- rock-salt BaSe in Fm-3m: r2SCAN+D4 average volume per atom 36.4 Å3/atom [measured: volume 35.94 Å³/atom (diffraction)]
- hexagonal diamond Si in P63/mmc, No. 194, at 8 GPa: DFT (PBE) average volume per atom 18.9 Å3/atom [measured: Si (Fd-3m) at ambient pressure: volume 20.02 Å³/atom (298 K, diffraction)]
- B3 BeTe, -1% uniaxial strain along [111]: CHGNet 0.3.0 (machine-learned potential) average volume per atom 22.4 Å3/atom
- Ba2Bi4Cd3 in Cmce, No. 64: r2SCAN meta-GGA average volume per atom 32.3 Å3/atom
- K2NaNbO4 in P21/m, No. 11: r2SCAN meta-GGA average volume per atom 17.3 Å3/atom
- IrSb2Sc6 in P-62m, No. 189: DFT (PBE) average volume per atom 22.5 Å3/atom
- AlGaN2 in P3m1, No. 156: DFT (PBEsol) average volume per atom 10.9 Å3/atom
- MoN4Zr3 in P-6m2, No. 187: DFT (PBE) average volume per atom 11.6 Å3/atom
- IrGaGe3 in P3121: r2SCAN meta-GGA average volume per atom 17.4 Å3/atom
- Hg2SnSe4 in I-4, -2% biaxial strain in the (001) plane: DFT-LDA average volume per atom 26.3 Å3/atom [measured: unstrained Hg2SnSe4 (I-4): volume 27.55 Å³/atom (diffraction)]
- HgLi3N in Pm-3m, No. 221: r2SCAN meta-GGA average volume per atom 13.2 Å3/atom
- vacancy-ordered double perovskite Cl6PtRb2 in Fm-3m, No. 225: DFT (PBEsol) average volume per atom 26.9 Å3/atom [measured: volume 26.82 Å³/atom (diffraction)]